We ran HSE06@PBE on the (010) surface of gamma-TeO2 (space group P212121) (10.2 Å film) and found that its surface electron affinity is 2.56 eV.
We ran HSE06@PBE on LiInO2 (space group P4/nmm) and found that its calculated smallest direct gap is 2.666 eV.
When half-Heusler TaCoSn (space group F-43m) is calculated with PET-OMat-S (machine-learned potential), the lowest optical phonon at the zone centre (negative if imaginary) is 173.3 cm⁻¹, the mean lattice thermal conductivity at 300 K is 18.64 W/(m K) and the mean lattice thermal conductivity at 300 K with a single isotope of each element is 18.94 W/(m K). When it is measured, the thermal conductivity is 5.7 W/(m K) (300 K, less the electrons' part).
When AlB2-type tantalum diboride (space group P6/mmm) is calculated with r2SCAN, the resistivity times mean free path, ρλ (mean over directions) is 5.739 10⁻¹⁶ Ω m², the resistivity times mean free path, ρλ (in the basal plane) is 5.839 10⁻¹⁶ Ω m², the resistivity times mean free path, ρλ (along c) is 5.549 10⁻¹⁶ Ω m², the Poisson's ratio (Hill average) is 0.227, the longitudinal speed of sound in a polycrystal is 6.972 km/s and the transverse speed of sound in a polycrystal is 4.144 km/s.
When triclinic Li3NiMoO5 (space group P-1) is calculated with r2SCAN, the volume is 8.9 Å³/atom.
We ran r2SCAN on Bi2Ge6O15 (space group P63/m) and found that its density is 5.16 g/cm³, its energy above competing phases is 57 meV/atom and its cohesive energy is 4.74 eV/atom.
We ran PBEsol on Sr2Y5As4 (space group P-3m1) and found that its formation energy is -1.10 eV/atom.
We ran r2SCAN+rVV10 on rhombohedral Cs3YI6 (space group R-3) and found that its magnetic moment is 0.00 μB/atom.
When rhombohedral ordered GeS0.5Te0.5 (space group R3m) (+0.5% biaxial strain in the (0001) plane) is calculated with rev-vdW-DF2, the elastic constant C33 is 40.94 GPa, the elastic constant C44 is 26.75 GPa and the Poisson's ratio (Hill average) is 0.264.
We ran r2SCAN on Ce2SbON (space group P42/mmc) and found that its magnetic moment is 0.00 μB/atom.
When a freestanding sheet of tetragonal Si2CO2 (space group I-4m2) (2 layers) is calculated with MACE-MPA-0+D3(BJ) (machine-learned potential), the cleavage energy is 0.37 J/m2.
We ran r2SCAN+U on KYTi2O6 (space group Pmc21) and found that its density is 4.58 g/cm³ and its energy above competing phases is 7 meV/atom.
We ran r2SCAN on trigonal SrPbFe4O8 (space group P31m) and found that its calculated least direct gap is 2.11 eV.
When tetragonal PrPd2Hg4Tl3 (space group I-4m2) is calculated with a learned potential, Reuss's bound at 300 K, on a structure that the potential relaxed and DFT didn't, the Reuss bulk modulus at 300 K by a learned potential is 65.2 GPa.
We ran r2SCAN+U+rVV10 on CsMnCl3 (space group Pm-3m) and found that its largest atomic moment is 4.48 μB, its magnetisation is 0.00 T and its lead of parallel spins over the best other order is -36 meV per magnetic atom.
When SrCdSn2O6 (space group R3) is calculated with HSE06, the calculated band gap is 2.94 eV.
We ran r2SCAN on triclinic Mg13Zn5Te6O36 (space group P1) and found that its volume is 11.1 Å³/atom.
We ran PBE+D3(BJ) on a freestanding sheet of monoclinic Sb6STe8 (space group C2/m) (2 layers) and found that its cleavage energy is 0.44 J/m2.
When a freestanding sheet of monoclinic BiInSb2Te6 (space group Cm) (2 layers) is calculated with PBE+D3(BJ), the cleavage energy is 0.47 J/m2.
We ran PBEsol on face-centered cubic metallic lithium (+1.2% biaxial strain in the (110) plane) and found that its electron-phonon coupling constant λ is 0.362 and its electrons' mean free path at 300 K is 10.90 nm. In experiments on unstrained Li (phase not stated), the electron–phonon coupling constant is 0.4 (recommended thermodynamic lambda).
When hexagonal ordered Nb0.75Ta0.25N (space group P-6m2) is calculated with PBEsol, the elastic constant C33 is 661.5 GPa, the elastic constant C44 is 216.2 GPa, the Poisson's ratio (Hill average) is 0.244, the longitudinal speed of sound in a polycrystal is 7.858 km/s, the transverse speed of sound in a polycrystal is 4.574 km/s and the elastic Debye temperature is 691.3 K.
We ran PBEsol on sobolevskite (PdBi) (space group P6_3/mmc) (on the lattice of PdTe) and found that its density of states within about 0.2 eV of the Fermi level is 0.439 states/eV per atom and its mean Fermi velocity is 8.744 10⁵ m/s.
When rhombohedral RbO3Cl (space group R3m) is calculated with PBEsol, the elastic constant C33 is 14.88 GPa, the elastic constant C44 is 11.28 GPa, the Poisson's ratio (Hill average) is 0.253, the longitudinal speed of sound in a polycrystal is 3.013 km/s, the transverse speed of sound in a polycrystal is 1.732 km/s and the elastic Debye temperature is 221.6 K.
When Na-doped (10^18.5 cm⁻³) SnS alloyed with 10% SnSe and grown at 300 °C with an anion share of 0.85 is calculated with HSE (33% exact exchange) defect energies in mass action, the log10 of the holes per cm³ is 18.51, the log10 of the compensating charge per cm³ is 12.23, the log10 of the solubility per cm³ is 19.04 and the supersaturation is -0.124 eV.
When orthorhombic CsCu2Se2 (space group Pmm2) is calculated with r2SCAN, the magnetic moment is 0.00 μB/atom.
When Na2Pb2O5 (space group P21/m) is calculated with r2SCAN, the magnetic moment is 0.00 μB/atom.
When trigonal NbSiC2 (space group P3m1) is calculated with r2SCAN, the elastic constant C33 is 376.5 GPa, the elastic constant C44 is 66.26 GPa, the Drude plasma energy (mean over directions) is 3.922 eV, the Drude plasma energy (in the basal plane) is 3.775 eV, the Drude plasma energy (along c) is 4.200 eV and the resistivity times mean free path, ρλ (mean over directions) is 10.85 10⁻¹⁶ Ω m².
We ran r2SCAN+rVV10 on orthorhombic K3Ba2SrBi3 (space group Imm2) and found that its magnetic moment is 0.00 μB/atom.
When orthorhombic yttrium(III) iodide (space group Cmcm) is calculated with r2SCAN+rVV10, the volume is 36.4 Å³/atom. Experiment gives YI3 (R-3) a volume of 42.23 Å³/atom (293 K, diffraction).
We ran r2SCAN with independent particles and rev-vdW-DF2's gap, where absorption reaches 1 per μm on rhombohedral magnesium indium selenide (space group R-3m) and found that its photon energy at which absorption reaches 1 per μm is 1.06 eV.
We ran r2SCAN+rVV10 on monoclinic TlMn3O6 (space group C2/m) and found that its shear modulus is 29 GPa and its Young's modulus is 77 GPa.
When Na2InSn (space group Pmmm) (wavelength: 633, thickness: 10) is calculated with PBEsol, the least plasma energy over polarisations is 5.42 eV, the reflectance at 633 nm is 71 %, the plasmonic quality −ε1/ε2 at 633 nm is 3.91, the lightness L* is 90, the redness a* is -10 and the yellowness b* is 13.